{"compound": "BrOTi", "space_group": "Pmmn", "method": "MS2", "lattice constant a [angstrom]": 3.514, "lattice constant b [angstrom]": 3.777, "lattice constant c [angstrom]": 8.986, "lab value": "a = 3.485 Å (short in-plane axis, on the paper's own axes)"}
{"compound": "rhombohedral Sb2Te3", "method": "vdW-DF-cx", "lattice constant a [angstrom]": 4.285, "lattice constant c [angstrom]": 30.050, "lab value": "a = 4.264, c = 30.458 Å (tetradymite, 298 K)"}
{"compound": "La5Si3 (lanthanum silicide)", "space_group": "I4/mcm", "method": "PBEsol", "lattice constant a [angstrom]": 7.921, "lattice constant c [angstrom]": 13.562, "lab value": "a = 7.95 Å"}
{"compound": "intermetallic LaCoNiGa5", "space_group": "C2", "method": "r2SCAN", "lattice constant a [angstrom]": 7.955, "lattice constant b [angstrom]": 9.756, "lattice constant c [angstrom]": 4.016, "ρ [g/cm^3]": 7.470, "nearest-neighbor distance averaged over all atoms [angstrom]": 2.437}
{"compound": "tetrahedrite Cu12S13Sb4", "method": "LAK", "lattice constant a [angstrom]": 10.549, "lab value": "a = 10.327 Å (tetrahedrite, 298 K, X-ray diffraction)"}
{"compound": "intermetallic ErPt3", "space_group": "Pm-3m", "method": "BLYP", "lattice constant a [angstrom]": 4.182, "lab value": "a = 4.052 Å (diffraction)"}
{"compound": "AlAs3Ga3P", "space_group": "R3m", "system": "pressure: 6 GPa", "method": "HSE06", "lattice constant a [angstrom]": 3.891, "lattice constant c [angstrom]": 38.14, "ρ [g/cm^3]": 4.901, "nearest-neighbor distance averaged over all atoms [angstrom]": 2.369, "shortest As nearest-neighbour distance [angstrom]": 2.389, "largest As–ligand distance in the first coordination shell [angstrom]": 2.406}
{"compound": "Th2S3 (thorium sulfide)", "space_group": "Pnma", "method": "revPBE", "lattice constant a [angstrom]": 10.913, "lattice constant b [angstrom]": 3.945, "lattice constant c [angstrom]": 11.008, "lab value": "a = 10.99, b = 3.96, c = 10.85 Å (diffraction, on the paper's own axes)"}